First-principles data

DFT (r2SCAN) run on Ba2CaOsO6 (space group Fm-3m) finished: MFA critical temperature Tc = 148 K, paramagnetic Curie temperature θp = 148 K, magnon band width = 80 meV [expt.: Curie-Weiss temperature -156.2 K (from a fit above 100 K, by magnetic susceptibility, on a polycrystal)]
DFT (r2SCAN) run on Sc₄Sb₃ (space group I4̄3d, no. 220) finished: MFA critical temperature Tc = 739 K, paramagnetic Curie temperature θp = 739 K, magnon band width = 848 meV